Computed values

formula	space group	case	theory	remark	result	expt.
MgO2	Pa-3	-0.5% biaxial strain in the (001) plane	GLLB-SC	-	calculated energy gap 6.7 eV	MgO2 (Pa-3): optical gap = 4.41 eV (nanostructure, UV-Vis absorption)
ScAu	Pm-3m	(111) surface, ending in Au over Sc	DFT (r2SCAN)	-	vacuum work function 3.8 eV	-
intermetallic Sc3RuIr2Al3	P-62m, #189	on the lattice of Sc3RuIr2Ga3	DFT (PBEsol)	doubtful	DOS near EF (about ±0.2 eV) 0.776 states/eV per atom	-
RuMo17N36 (ruthenium molybdenum nitride)	Cm, #8	(010) surface	DFT (r2SCAN)	-	surface energy per unit area 2.7 J/m²	-
CaGa2Se4 (calcium gallium selenide)	I422, #97	v_Se center	r2SCAN+rVV10 with HSE06 band edges	further charges may be stable	charge-state transition level (2+/0) referenced to the VBM 0.86 eV; charge-state transition level (2+/0) under the CBM 1.76 eV; charge-state transition level (0/2−) referenced to the VBM 2.10 eV; charge-state transition level (0/2−) under the CBM 0.53 eV	-
TaNb4C4 (tantalum niobium carbide)	I4/m, #87	-	DFT (r2SCAN)	-	bulk modulus 262 GPa	-
As2Te2S	P-1, #2	-	HSE06+SOC	-	undoped thermopower S at 600 K with relaxation time inversely proportional to the DOS -379 μV K⁻¹; undoped thermopower S at 900 K with relaxation time inversely proportional to the DOS -308 μV K⁻¹	-
C12H21NO	P21, #4	-	r2SCAN+rVV10	-	size of the N NMR quadrupolar coupling CQ 5.06 MHz; highest N NQR frequency 3.84 MHz	-
brannerite-type ZnV2O6	-	Cl_O center, site 4i at 0.35 0 0.89	r2SCAN with HSE06 band edges	-	E_ZPL (hole capture, initial charge 0) 2.38 eV; dFC (hole capture, initial charge state 0) 0.43 eV; average phonon energy for hole capture in charge state 0 92 meV; lower-bound estimate of the Huang–Rhys parameter S for hole trapping in charge state 0 4.7; classical hole capture barrier (q = 0) 2.20 eV; free-to-bound emission peak (radiative hole capture, initial q = 0) 1.95 eV	-
ScHfPSe	R3m, #160	-	DFT (r2SCAN)	-	nearest-neighbour Hf–P distance 2.54 Å; nearest-neighbour Sc–P distance 2.57 Å; nearest-neighbour Hf–Se distance 2.79 Å	-
In4WO5 (indium tungsten oxide)	P-1, #2	-	DFT (r2SCAN)	-	total magnetic moment per atom 0.0 μB/atom	-
ZnAl2SiO6	C2/c, #15	-	DFT (r2SCAN)	-	mean Bader effective charge QB of Zn 1.35 e; mean Bader effective charge QB of Al 2.58 e; mean Bader effective charge QB of Si 3.35 e; mean Bader effective charge QB of O -1.64 e	-